r²SCAN predicts that Rb2SbB3O8 (P21/c, no. 14) has a number of 2p electrons per boron atom in filled states of 1.1, a barycentre of the filled part of the B 2p band referenced to the valence band edge E_v of -4.68 eV, a number of 2p electrons per oxygen atom in filled states of 5.0 and a barycentre of the filled part of the O 2p band referenced to the valence band edge E_v of -2.59 eV.
SevenNet-0 (machine-learned potential) predicts that LiSnBi (R-3m, no. 166) has a ΔE_f of -0.2 eV/atom.
r²SCAN with HSE06 band edges predicts that an O vacancy in BaTe2O6 (Cmcm, no. 63) (lattice site 16h, frac. coords 0.24 0.11 0.04, in the growth limit where the defect forms most readily) (remark: further charges may be stable) has an energy of defect formation with the Fermi level at the gap centre of 0.86 eV.
r²SCAN predicts that Ti2Pd4Zn3 (C2/m, no. 12) has an elastic stiffness C11 of 246 GPa, an elastic stiffness C12 of 146 GPa, an elastic stiffness C13 of 105 GPa, an elastic stiffness C22 of 192 GPa, an elastic stiffness C23 of 147 GPa and an elastic stiffness C33 of 213 GPa.
r²SCAN gives Sc4Ni2PdAu (R-3m, no. 166) a colour parameter L* of 69, an a* of 1, a CIELAB yellow-blue coordinate b* of 8 and a chroma (C*_ab) of 8.
As measured, RbLaO2 (R-3m) has a volume of 19.82 Å³/atom (diffraction). PET-OMAD-S (machine-learned potential) gives RbLaO2 (R-3m, no. 166) a mean atomic volume of 19 Å³/atom.
DD-r²SCANH predicts that C4H6O2S2 (P-1, no. 2) (under 6 GPa pressure) has a calculated band gap E_g of 4.7 eV.
r²SCAN+rVV10 predicts that monoclinic LuTaO4(010) with a hexagonal V2AlC(0001) overlayer (remark: this method failed a lab check: work of separation) has a separation work of 2.04 J m⁻².
r²SCAN gives InTiIrO6 (P42nm, no. 102) a K_0 of 225 GPa.
r²SCAN predicts that the (001) surface of MnRu6Si5 (Cmmm) (ending in half a plane of Si over 3 Ru) has an E_surf of 2.2 J m⁻².
r²SCAN gives CoNiIr2 (C2/m, no. 12) a mean atomic volume of 13 Å³/atom.
r²SCAN+rVV10 shifted to the HSE06 gap predicts that C2H3CuN4S (P21/c, no. 14) has a n (λ = 589 nm, E at 15° to a) of 1.83, a refractive index at 589 nm at 13° to the c axis of 2.10 and a real part of the refractive index for E ∥ b at 589 nm of 2.11.
r²SCAN gives MgAu4Al (C2/m, no. 12) a K_0 of 125 GPa.
r²SCAN gives TlSr2YCu2O7 (P4/mmm) a Wulff shape elongation of 1.16, a Wulff shape flatness of 1, an area-averaged γ of the equilibrium crystal shape (ECS) of 1.058 J m⁻² and a formation energy E_f of 5 nm NPs of -1.993 eV/atom.
BEEF-vdW predicts that InAl2P2Sb (I-4m2, no. 119) has a minimum optical phonon frequency ω_min at the Γ point (imaginary modes negative) of 70.85 cm-1.
HSE06 predicts that Cs2CoO3 (Cmce, no. 64) has a calculated band gap E_g of 3.0 eV.
r²SCAN+SOC predicts that Ba2InAuAs2 (P-6m2, no. 187) (constrained to the Ba2AgAuAs2 lattice) has an electronic DOS in a window of about ±0.2 eV centered on the Fermi energy of 0.577 states/eV per atom.
r²SCAN predicts that La3Al5O12 (Ia-3d, no. 230) has a net spin moment of 0.0 Bohr magnetons per atom.
r²SCAN gives Zr2TiInO (P4/mmm, no. 123) a width of the energy range where the principal components of Re ε differ in sign of 0.00 eV and a mean imaginary part of the interband dielectric function from 800 to 2500 nm of 36.
r²SCAN predicts that Pt3Si on top of GaN(000-1) has a γ_int of 1.22 J m⁻².
r²SCAN gives a TaW(110) slab (Pm-3m, no. 221) (TaW-terminated, with TaW beneath) a direction-averaged surface stress (tensile positive) of 4.6 N/m.
r²SCAN+rVV10 predicts that CdInSbTe (R3m, no. 160) has a basal-plane hole effective mass of 0.28 mₑ and a hole mass parallel to the c-axis of 1.2 mₑ.
SevenNet-0 (machine-learned potential) gives HfTiNbPd (P4mm, no. 99) (remark: doubtful: it relaxed to a cell whose proportions differ from the given one's by over 8%) an elastic tensor component C44 of 17.78 GPa, a Poisson's ratio (Hill) of 0.445, a polycrystalline longitudinal elastic wave velocity v_l of 4.214 km s⁻¹, a shear sound speed (polycrystalline) of 1.328 km s⁻¹ and a Debye temperature from elastic constants of 172.0 K.
r²SCAN gives Mg4Ga5Sn (P4/mmm) a ΔE_f of 0.0 eV/atom.